Computed values

DFT (r2SCAN) run on calcium lanthanum carbide CaLaC4 [C2/m] finished: magnetic moment per atom = 0.00 μB/atom
PBE+D3(BJ) run on AlBAs2 [P-4m2], +2% biaxial strain in the (001) plane (remark: doubtful) finished: conduction-band effective mass = 0.21 m0
DFT (PBE) run on sodium lithium oxide Na5LiO3 [P2/c] finished: crystal density = 2.22 g cm⁻³, energy relative to competing phases = 36 meV atom⁻¹, cohesion energy = 3.09 eV per atom
DFT (r2SCAN) run on rubidium thallium bismuth oxide Rb2TlBiO3 [R3m] finished: magnetic moment per atom = 0.00 μB/atom
DFT (PBEsol) run on calcium nickel rhodium hydride Ca2NiRhH6 [Fm-3m] finished: crystal density = 4.60 g cm⁻³, Fermi-level density of states = 0.16 per eV per atom
DFT (r2SCAN) run on intermetallic LiBaPdPb2 [P4/nmm] finished: magnetic moment per atom = 0.00 μB/atom
DFT (r2SCAN) run on hexagonal Pd2Ge finished: volume per atom = 15.1 Å³ per atom
DFT (PBEsol) run on intermetallic CoCuAg2 [Fm-3m] finished: ΔEf = 0.39 eV per atom
GW (G0W0 from r2SCAN) run on zinc aluminum sulfide ZnAl2S4 [Fd-3m] finished: computed bandgap = 3.98 eV [expt.: band gap 3.5 eV (single crystal, 300 K, optical absorption edge)]
r2SCAN+rVV10 run on BaSiO3 [P212121] finished: crystal density = 4.49 g cm⁻³, energy relative to competing phases = 7 meV atom⁻¹, cohesion energy = 6.39 eV per atom [expt.: density 4.4 g/cm³]
r2SCAN+U run on manganese vanadium oxide Mn4VO5 [C2/m] finished: maximum atomic magnetic moment μ_max = 4.24 μ_B, energy advantage of parallel spin alignment over the best alternative arrangement = -110 meV per magnetic atom
DFT (r2SCAN) run on nickel zinc phosphide Ni12Zn2P7 [R-3] finished: volume per atom = 12.2 Å³ per atom